Calculated properties

At the r2SCAN+U and HSE06 level, SrVSi<sub>2</sub>O<sub>6</sub> (C2/c, #15) shows an ε(0) of 9.0.

According to r²SCAN, Zr<sub>2</sub>TiO<sub>6</sub> (P2<sub>1</sub>/c, #14) has a mass density of 5.42 g/cm3, an energy above the convex hull of competing phases of 44 meV/atom and an atomisation energy per atom of 7.24 eV atom⁻¹.

According to r²SCAN, Cu<sub>2</sub>CdGeTe<sub>2</sub>S<sub>2</sub> (C2, #5) has a single-crystal elastic constant C46 of 0.4 GPa.

At the r2SCAN+rVV10 level, BaYTe2 (R3m) shows a Re ε<sub>r</sub> at 633 nm wavelength of 3.2 and an Im(ε) at 633 nm of 1.4.

According to SevenNet-0+D3(BJ) (machine-learned potential), ordered CuScSi<sub>0.5</sub>Ge<sub>0.5</sub>Se<sub>4</sub> (C2, #5) has a formation energy from the elements of -0.66 eV atom⁻¹.

According to r²SCAN, CaNi<sub>4</sub>Ga<sub>6</sub> (P-6m2, #187) has a total magnetic moment per atom of 0.00 μ_B/atom.

At the r²SCAN level, Hf<sub>6</sub>Al<sub>6</sub>N (Fd-3m, #227) shows an average linear thermal expansivity at T = 300 K of 7.8 ×10⁻⁶ K⁻¹, an average linear thermal expansion coefficient between 300 and 1000 K of 8.4 ×10⁻⁶ K⁻¹, a full-QHA average linear expansion coefficient α at 300 K of 8.1 ×10⁻⁶ K⁻¹, a mean Gruneisen coefficient γ(300 K) of 1.44, a thermal pressure coefficient at 300 K of 3.1 MPa/K and a ZPE-induced relative change in equilibrium volume of 0.43 % of volume.

At the r²SCAN level, CaPdF<sub>6</sub> (R-3, #148) shows a distance to the convex hull of 0.0 meV/atom, an atomisation energy per atom of 3.96 eV atom⁻¹ and a mass density of 3.80 g/cm3. In experiments on it, the density is 3.8 g/cm³ (LiSbF6 type, direct density measurement).

At the r²SCAN level, a KCaSF(010) slab (Pnma, #62) shows a surface formation energy of 0.43 J m-2.

At the r²SCAN level, Ba<sub>2</sub>Ge (Pnma, #62) shows a cell volume per atom of 39.0 Å^3/atom. When it is measured, the volume is 38.42 Å³/atom (diffraction).

At the r²SCAN level, a Nb<sub>3</sub>Al/a-HfSiO<sub>4</sub> gate stack (remark: a learned potential made the glass; this method failed a lab check: effective work function on HfO₂) shows an eWF of 3.984 eV.

At the r²SCAN level, V2Pd2Pt (Immm) shows a shear modulus of 91 GPa and a modulus of elasticity of 235 GPa.

At the r2SCAN+rVV10 level, Sn(100) in contact with rock salt-structured TaN(001) shows a contact angle θ of 0 degrees and an equilibrium interfacial distance d<sub>0</sub> of 2.71 angstrom.

According to r2SCAN+rVV10, Pb<sub>2</sub>SBr<sub>2</sub> (Cmcm, #63) has an average Bader charge of Pb of 1.14 e, an average Bader charge of S of -1.00 e and an average Bader charge of Br of -0.64 e.

According to r2SCAN + SOC, CaSn2Se3 (Immm) (remark: The undoped crystal's own electrons and holes change the coefficient by 10 μV/K or more up to 10¹⁹ per cm³ at 900 K, and the second set's often at heavier doping and lower temperature too. Those values hang on the gap, and on giving electrons and holes the same relaxation time. r2SCAN usually makes a gap too narrow. HSE06 gives these bands a gap of 0.72 eV) has a S<sub>c</sub> (undoped, 300 K) of 202 uV/K, a S<sub>c</sub> (undoped, 600 K) of 125 uV/K and a S<sub>c</sub> (undoped, 900 K) of 83 uV/K.

According to r2SCAN+rVV10, Pd(100) on top of tetragonal YSi<sub>2</sub>(001) has a work per unit area to separate the interface into two free surfaces of 5.38 J m-2, a shortest interatomic distance across the interface of 2.33 angstrom and a contact potential difference Φ(Pd) − Φ(YSi<sub>2</sub>) of 0.69 eV.